Gallium has a first ionization potential of 579 kJ/mol.

The element germanium has a first ionization potential of 762 kJ/mol.

The first ionization potential of arsenic is 944 kJ/mol.

The measured first ionization potential of selenium is 941 kJ/mol.